DFT results

| crystal | symmetry | system | experimental value | functional | remark | calculated E_g [eV] |
|---|---|---|---|---|---|---|
| WMoZn2C | P3m1 | - | - | DFT-r2SCAN | - | 0.00 |
| TlSbO3 | R-3 | - | - | DFT-HSE06 | - | 3.27 |
| PbGeO3 | Cm | -2% uniaxial deformation along [100] | PbGeO3 (phase not stated): optical gap = 3.94 eV (powder, nanostructure, flower-like microstructures of nanorods 100-300 nm wide, optical absorption edge) | DFT (LDA) | doubtful: the gap is so narrow that the bands may be crossed or inverted | 0.04 |
| K2Ga3Se4 | P-6m2 | - | - | r²SCAN+rVV10 | - | 1.44 |
| Cs3Mn2GeCl9 | R3m | - | - | DFT-HSE06 | - | 4.18 |
| CsGaCl4 | Pnma | - | - | DD-r²SCANH with spin-orbit coupling | - | 8.45 |
| NaCaScF6 | P-6 | - | - | DFT-HSE06 | - | 8.78 |
| LuThPt2 | P-1 | - | - | DFT-r2SCAN | - | 0.00 |
| AgSnF7 | P-1 | - | - | DFT-HSE06 | - | 3.21 |
| Na2ZnH4 | I4/mmm | - | - | DFT-HSE06 | - | 1.63 |
| Hf2ZrSnO8 | P1 | +2.4% uniaxial strain along [001] | - | HSE06@PBE | - | 5.35 |
| orthorhombic Sr2Si | Pnma | - | - | DFT-HSE06 | - | 0.81 |
| AuGaTe2 | I-42d | start: HSE06 | - | GW (G0W0@HSE06) | - | 0.37 |
| BaMg2Sb2 | P-3m1 | - | - | GLLB-SC | - | 1.80 |
| Li2SrGeSe4 | I-42m | - | - | DFT-HSE06 | - | 2.22 |
| hafnon (HfSiO4) | - | - | HfSiO4 (amorphous): band gap = 6.0 eV | DFT (LDA) | - | 5.49 |
| CsC2O2 | C2/m | - | - | DD-r²SCANH with spin-orbit coupling | - | 6.16 |
| wurtzite ZnS | P6_3mc | -0.5% uniaxial deformation along [0001] | unstrained ZnS (2H, P63mc): band gap = 3.91 eV (2 K, gap at Gamma) | DFT-PBEsol | - | 2.19 |
| SrIr2P2 | P3_121 | - | - | DFT-PBE | - | 0.32 |
| TiCl2 | Fm-3m | - | - | revPBE | - | 1.12 |
| B1 NaF | - | +1% (001) biaxial strain | unstrained NaF (Fm-3m): band gap = 11.5 eV | mBJ | - | 11.02 |
| ScAl2N3 | P3m1 | - | - | PBE0 | - | 4.91 |
| 2H-SiC | P63mc | +1.6% biaxial strain in the (0001) plane, other dimensions held | unstrained SiC (2H, P63mc): band gap = 3.2 eV | PBEsol0 | - | 3.99 |
| HfSiC2 | R3m | -0.5% (0001) biaxial strain | - | DFT-PBE | - | 1.21 |